DFT results

Within r2SCAN meta-GGA, the (101) surface plane of Au2Ti (I4/mmm, #139) (outermost layer a half layer of Au, subsurface Ti) is found to have an electron work function of 4.43 eV.

Within BEEF-vdW, the (010) surface plane of iridium monosilicide (IrSi) (P2_1/c, #14) (t_film = 15.9 Å) is found to have an electron work function of 4.96 eV. In the lab, IrSi (Pnma) shows a work function of 5.08 eV (photoemission in UHV).

The (11-23) surface plane of Ir3ReY2 (R-3m, #166) was studied in r2SCAN meta-GGA, where its electron work function equals 3.93 eV.

The (10-11) surface plane of Al2Fe3 (R-3m, #166) was studied in r2SCAN meta-GGA, where its electron work function equals 4.28 eV.

Within r2SCAN+rVV10, the (001) surface plane of ZnHg2Se3 (Cc, #9) (outermost layer 2 Se, subsurface Hg2Zn) is found to have an electron work function of 4.43 eV.

Within r2SCAN meta-GGA, the (210) surface plane of ZnCoMn2 (P4_2/mnm, #136) is found to have an electron work function of 3.93 eV.

The (101) surface plane of OsCoSr2O6 (I4/m, #87) (outermost layer Co, subsurface O) was studied in r2SCAN meta-GGA, where its electron work function equals 3.68 eV.

The (023) surface plane of Ti2HfN4 (Cmcm, #63) was studied in r2SCAN meta-GGA, where its electron work function equals 5.76 eV.

A slab model of the (100) surface of ZnCaBa (thickness ≈ 14 Å, indices referred to the ordered cell) was studied in r2SCAN meta-GGA, where its electron work function equals 2.73 eV.

Within RPBE, the (100) surface plane of BiRhSb (P2_1/c, #14) is found to have an electron work function of 4.21 eV.

Within r2SCAN meta-GGA, the (0001) surface plane of Bi2SnZr6 (P-62m, #189) (outermost layer Zr3Sn, subsurface Zr3Bi2) is found to have an electron work function of 3.27 eV.

Within r2SCAN meta-GGA, the (101) surface of Ta2PtBe2 (P4/mbm) is found to have an electron work function of 4.06 eV.